Compound & Symmetry & System & Theory & Remark & Result & measured \\
\hline
NaNiZr2F11 & C2/m & - & r2SCAN+U & - & magnitude of CQ(Ni) 3.66 MHz; highest ν_NQR(Ni) 1.84 MHz; electric field gradient (EFG) Vzz at zirconium nuclei -5.83 ×10²¹ V/m²; quadrupole asymmetry parameter for zirconium 0.80; magnitude of CQ(Zr) 24.8 MHz; highest ν_NQR(Zr) 6.79 MHz & - \\
La₂AgAu & P2₁/m, #11 & - & r2SCAN & - & nearest-neighbour spacing d(Ag–Ag) 2.97 Å; La–Au nearest-neighbor distance 3.12 Å & - \\
C7H3NO4Zn & Pna21 & - & HSE06 & - & calculated smallest valence-to-conduction band separation at the same k-point 4.64 eV; calculated SOC-corrected band gap 4.64 eV & - \\
Ti₂WCo₃Al₂Ge & Pm, #6 & - & PBEsol & - & Ge–neighbour distance averaged over the 9 closest atoms 2.510 Å; Al–neighbour distance averaged over the 9 closest atoms 2.535 Å & - \\
ZnGe₁₃Si₁₇P & P1, #1 & - & r2SCAN & - & Zn 3d partial density of states at the Fermi level per eV per Zn atom 0.041; Ge 4s partial density of states at the Fermi level per eV per Ge atom 0.007; Ge 4p partial density of states at the Fermi level per eV per Ge atom 0.13; Si 3p partial density of states at the Fermi level per eV per Si atom 0.15; P 3p partial density of states at the Fermi level per eV per P atom 0.10 & - \\
MgAlF₆ & Fm3̄m, #225 & - & r2SCAN & - & mean combined spin moment of each F atom and the polarization it induces 0.17 μB & - \\
AgHg₂BSe₄ & I4̄, #82 & (102) surface plane, top layer Se, then AgHg₂BSe₂, from the bulk band edges & HSE06 & - & VBM depth below vacuum 5.73 eV & - \\
PaOBr₃(001) on RbSmSe₂(101̄1) & - & - & r2SCAN+rVV10 & - & work of separation 0.37 J/m2; minimum interfacial distance 2.90 Å; interface dipole 1.35 eV & - \\
SrTi₂O₅ & C2, #5 & - & r2SCAN & - & elastic constant C46 -13.7 GPa & - \\
ZrAuAl & P6₃mc, #186 & - & r2SCAN & - & volume-normalised absorption cross-section of a small spherical particle in water over 400–700 nm 13 μm²/μm³; volume-normalised absorption cross-section of a small spherical particle in water over 700–1350 nm 3.5 μm²/μm³ & - \\
Ti₆MoFe & I4/mmm, #139 & +1.5% uniaxial strain along [001] & PET-OMat-S (machine-learned potential) & - & strain energy 1.464 meV per atom; uniaxial stress (tension positive) 1.960 GPa & - \\
MgLa₂ & P4/mmm, #123 & - & AM05 & - & mean atomic volume 31.7 A^3/atom & - \\
KAg₄F₇ & Cm, #8 & - & r2SCAN & - & valence-band separation Ev1 − Ev2 within the VBM spin channel 0.00 eV & - \\
Hf₃S & R3̄c, #167 & - & LDA (VWN) & - & electronic DOS in a window of about ±0.2 eV centered on the Fermi energy 0.672 states/eV per atom & - \\
CdZnTeSe & R3m & - & r2SCAN+rVV10 & - & B0 53 GPa & - \\
CoBe₃ & Fm3̄m, #225 & - & r2SCAN & - & mean atomic volume 8.2 A^3/atom & - \\
yavapaiite-type BaGe(PO₄)₂ & C2/m, #12 & - & r2SCAN+U & - & shear modulus G 54 GPa; Young's modulus 133 GPa & - \\
NbGaSi & Cmcm, #63 & - & r2SCAN & - & magnitude of CQ(Ga) 9.60 MHz; highest ν_NQR(Ga) 5.08 MHz; electric field gradient (EFG) Vzz at silicon nuclei 3.87 ×10²¹ V/m²; quadrupole asymmetry parameter for silicon 0.34 & - \\
Cr2Ru3Ir3 & Fmmm & - & PBEsol & - & electronic DOS in a window of about ±0.4 eV centered on the Fermi energy 0.960 states/eV per atom; spin polarization near the Fermi level 20.05 %; Voigt–Reuss–Hill shear modulus 204.5 GPa; VRH Young's modulus 509.1 GPa; frequency of the highest optical mode at Γ in the computed cell 261.8 1/cm; maximum local spin moment 1.096 μB & - \\
Sr₆NiRh & C2/m, #12 & - & r2SCAN+rVV10 & - & elastic constant C44 9.4 GPa; elastic constant C55 14.5 GPa; elastic constant C66 9.7 GPa; elastic constant C15 -3.1 GPa; elastic constant C25 0.7 GPa; elastic constant C35 -1.4 GPa & - \\
TaW₂Mo₂ & I4/mmm, #139 & (215) surface plane & r2SCAN & - & surface formation energy 3.47 J/m2 & - \\
Pt₂MnAl & I4/mmm, #139 & - & r2SCAN & - & heat of formation -0.89 eV per atom & - \\
CrRh8 & I4/mmm & - & r2SCAN & - & average atomic basin volume of chromium from Bader analysis 9.4 Å^3; average atomic basin volume of rhodium from Bader analysis 14.2 Å^3 & - \\
HgZn₂Te₃ & Cc, #9 & substitutional lithium on the mercury site (LiHg), in the growth that favours it most & r2SCAN+rVV10 with HSE06 band edges & - & formation energy for EF in the middle of the band gap 0.04 eV & - \\
SrAuSi₃ & I4mm, #107 & neutral gold vacancy (VAu), Au-rich & r2SCAN & - & E_f (unrelaxed) 2.49 eV & - \\
LaY₂N₃ & C2/m, #12 & valence-band holes & r2SCAN+SOC & The undoped crystal's own electrons and holes change the coefficient by 10 μV/K or more up to 10¹⁸ per cm³ at 600 K and up to 10¹⁹ at 900 K, and the second set's often at heavier doping and lower temperature too. Those values, of which some even have their sign reversed, hang on the gap, and on giving electrons and holes the same relaxation time. r2SCAN usually makes a gap too narrow. HSE06 gives these bands a gap of 1.04 eV & highest power factor normalised by the relaxation time at 300 K with a Seebeck coefficient of magnitude no less than 100 microvolts per K 34 ×10¹⁰ W/(m K² s) & - \\
SiO₂(101) [P4₁2₁2] on 1L ZrS₂ & - & - & r2SCAN+rVV10 & this method missed its lab check & film electronic permittivity (out-of-plane) 2.26 & - \\
BiNbO4 & Pnna & - & HSE06 & - & calculated energy band gap 4.35 eV & optical gap = 3.08 eV (at an unstated temperature, by diffuse reflectance, on a polycrystal) \\
LaBiCu₂O₂S₂ & P4mm, #99 & - & r2SCAN & - & mean atomic volume 16.5 A^3/atom & - \\
tetragonal As₂O₅ & - & (101) surface plane, top layer As, then O and O & r2SCAN & - & vacuum work function 8.26 eV & - \\
Sc₆Ni₇Al₁₆ & Fm3̄m, #225 & - & r2SCAN & - & mean on-site interatomic force constant (IFC) for Sc 115 N/m; mean on-site interatomic force constant (IFC) for Ni 110 N/m; mean on-site interatomic force constant (IFC) for Al 138 N/m & - \\
BaLaAgTe₃ & P2₁/m, #11 & - & r2SCAN+rVV10 shifted to the HSE06 gap & - & RI (long-wavelength limit) 2.70; ε∞ 7.30; index of refraction n for 589 nm light 3.08; long-wavelength Δn 0.059; birefringence at a wavelength of 589 nm 0.097; direct absorption onset at α = 1 μm⁻¹ 2.16 eV & - \\